Simulation summary

With r²SCAN, we obtain for SrIr4PbGe2Si2 (P4/mmm) a formation energy of -0.54 eV/atom.

Calculations on Ni8Ge (I4/mmm, #139) with r²SCAN yield a rms displacement along one axis at 0 K (Ni) of 0.039 Å and a rms displacement along one axis at 0 K (Ge) of 0.038 Å.

With r²SCAN, we obtain for Ag2F3 (P4mm, #99) a formation energy of -1.16 eV/atom.

With r2SCAN+rVV10, we obtain for Ge10.8Sn10.1In8.6Zn7.9O62.6 glass (remark: a learned potential made the glass) a mean Born charge (Ge) of 3.48 e, a mean Born charge (In) of 3.30 e, a mean Born charge (O) of -1.99 e, a mean Born charge (Sn) of 4.01 e and a mean Born charge (Zn) of 2.22 e.

With r²SCAN, we obtain for Ag2RhMg6(10-10) (P-3m1, #164) (thickness t = 8.0 Å) a work function of 3.74 eV.

Calculations on ThKF5 (C2/c, #15) with r²SCAN yield a distance to the next valence band of 0.01 eV.

Calculations on Ti3ZrHf2N6 (C2/m, #12) (at a pressure of 6 GPa) with PET-OMat-S (machine-learned potential) yield a volume of 10.5 Å³/atom.

With r²SCAN, we obtain for Al3IrZr3Si2 (P-62m, #189) a unscreened plasma energy of free electrons of 2.79 eV, a least unscreened plasma energy over polarisations of 1.95 eV, a lowest plasmon of 18.02 eV, a sunlight absorbed by an opaque piece of 46 %, a daylight through a 10 nm film of 22 % and a width of hyperbolic range of 0.00 eV.

With diffusion Monte Carlo on cohesion (with LDA's fixed nodes), we obtain for CaLiSb (Pnma, #62) a cohesive energy by diffusion Monte Carlo of 3.09 eV per atom.

Calculations on a chemically disordered alloy of InLuO3 (Ia-3, #206) with HSE yield a theoretical band gap of 3.82 eV.

Calculations on electron transport in Ga2Ru (Fddd, #70) with r2SCAN + SOC (remark: The undoped crystal's own electrons and holes change the coefficient by 10 μV/K or more up to 10¹⁸ per cm³ at 300 K, up to 10²⁰ at 600 K and up to 10²⁰ at 900 K, and the second set's often at heavier doping and lower temperature too. Those values, of which some even have their sign reversed, hang on the gap, and on giving electrons and holes the same relaxation time. HSE06 gives these bands a gap of 0.59 eV) yield a Seebeck coefficient at 600 K (doping 1e+18 per cm³) of 162 μV/K, a Seebeck coefficient at 600 K (doping 1e+19 per cm³) of -68 μV/K, a Seebeck coefficient at 600 K (doping 1e+20 per cm³) of -346 μV/K and a Seebeck coefficient at 600 K (doping 1e+21 per cm³) of -174 μV/K.

With r²SCAN, we obtain for Ti6Ni7Ga16 (Fm-3m) a phonon energy below which half of the resistivity at 77 K lies of 10 meV.

Calculations on CsNa3TiO4 (P-1) with r2SCAN + SOC yield a valence spin splitting of 0.00 meV, a valence spin splitting coefficient α of 0.00 eV Å, a conduction spin splitting of 0.00 meV and a conduction spin splitting coefficient α of 0.00 eV Å.

Calculations on In4Au3Ca2Si2 (Cmmm, #65) with r²SCAN yield an interband ε2 (0.5 eV) of 64, an interband ε2 (0.75 eV) of 34, an interband ε2 (1 eV) of 26, an interband ε2 (1.25 eV) of 20, an interband ε2 (1.5 eV) of 18 and an interband ε2 (2 eV) of 16.

Calculations on MoTaFeO6 (P42nm, #102) with r2SCAN+U yield a bulk modulus of 203 GPa.

With r2SCAN+rVV10, we obtain for NbTa2Te4Se2 (P3m1, #156) a largest spin moment within a sphere of 0.55 μB.

Calculations on the sodium interstitial (Na_i) in SnAl2O4 (Ama2, #40) with the study of a defect in DD-RSH-CAM (with r2SCAN's lattice and size correction) yield a defect's donor level by DD-RSH-CAM, below the conduction-band bottom of 1.01 eV, a defect's acceptor level by DD-RSH-CAM, above the valence-band top of 4.89 eV and a defect's deepest level by DD-RSH-CAM, from the nearer band edge of 1.01 eV.

Calculations on BaZnInSn2 (I-4m2) with r²SCAN (remark: metallic, and in good metals electrons carry most of the heat) yield a bulk over shear modulus of 3.37, a longitudinal sound speed of 3.07 km/s, a transverse sound speed of 1.42 km/s, a mean sound speed of 1.60 km/s, a Debye temperature of 155 K and a minimum lattice thermal conductivity of 0.35 W/(m K).

Calculations on Fe5TaTi6 (Immm, #71) with r2SCAN + SOC yield a magnetic hardness parameter of 2.12, a bound on the energy product of 15 kJ/m³ and a spin magnetisation of 0.27 T.

Calculations on SiTe2 (Ibam) with r2SCAN+rVV10 and r2SCAN yield an electron Frohlich coupling of 0.210, an electron polaron binding of 8.0 meV, an electron polaron mass of 0.39 m_e and a mean longitudinal polar phonon of 38 meV.

Calculations on a random alloy of CaAl2.5Ga1.5O7 (C2/c) with HSE yield a theoretical band gap with spin-orbit coupling of 5.21 eV and a theoretical gap bowing of 0.45 eV.

Calculations on Ag3SiCl2F6 (C2/m, #12) with HSE yield a theoretical gap of one spin of 4.04 eV.

Calculations on MoGaO4F (P4/nmm, #129) with HSE (remark: without LO-TO splitting) yield a highest zone-center phonon frequency of 1030 cm-1.

Calculations on Li2TlBiCl6 (R-3) with r2SCAN+rVV10 yield a field gradient Vzz (Li) of 0.00 ×10²¹ V/m², a field gradient Vzz (Tl) of -9.18 ×10²¹ V/m², a field gradient's asymmetry (Tl) of 0.00, a field gradient Vzz (Bi) of 5.21 ×10²¹ V/m², a field gradient's asymmetry (Bi) of 0.00 and a quadrupole coupling size (Bi) of 53.2 MHz.

With r²SCAN, we obtain for IrScBa3O6 (R-3c, #167) an energy above hull of 0.0 meV/atom, a cohesive energy of 5.84 eV/atom, a density of 7.28 g/cm³ and a formation energy with spin-orbit coupling of -2.726 eV/atom.

With HSE, we obtain for SnNiSb2(11-20) (P3m1, #156) (thickness t = 4.1 Å) (remark: doubtful: it includes the strain energy of another functional's geometry) a surface energy of 0.35 J/m2.

Calculations on Cr3AlCa6Si6O24 (C2/c, #15) with r2SCAN+U yield an other spins edge below the valence band top of 0.05 eV and an other spins edge above the conduction band bottom of 0.04 eV.

With HSE, we obtain for CuTb3SiS7 (P63, #173) (remark: 4f levels left out) a theoretical band gap of 2.68 eV.

With r²SCAN, we obtain for double perovskite TaScSr2O6 (P21/c, #14) a theoretical band gap of 4.03 eV.

Calculations on MgO (Fm-3m) with DD-RSH-CAM yield a theoretical band gap of 8.57 eV. Experimentally, it has a band gap of 7.8 eV.

Calculations on NiPd2Ge4 (R-3m, #166) with HSEsol yield a density of states within about 0.2 eV of the Fermi level of 0.303 states/eV per atom.

Calculations on the (11-20) surface of Ba2AuCu (R3m) (11.4 Å film) with r²SCAN yield a surface energy of 0.53 J/m2.